formula	space group	theory	average volume per atom [Å3/atom]	experiment
InP	-	GFN1-xTB (tight binding)	26.7	volume 25.41 Å³/atom (diffraction)
Bi<sub>2</sub>Li	P4/mmm	r²SCAN+rVV10	26.9	-
Al<sub>2</sub>CuNi	P4/mmm	PET-OMat-S (machine-learned potential)	12.6	-
Na2TiNiH6	P4/mmm	GGA-PBEsol	9.2	-
YKTe<sub>2</sub>	R-3m	GGA-PBE	36.1	-
3C-SiC	-	PET-OMat-S (machine-learned potential)	10.5	volume 10.35 Å³/atom (diffraction)
Ta<sub>2</sub>NiTe<sub>2</sub>	P2/m	GGA-PBE	28.5	-
scheelite CeGeO<sub>4</sub>	-	r²SCAN+U	12.1	-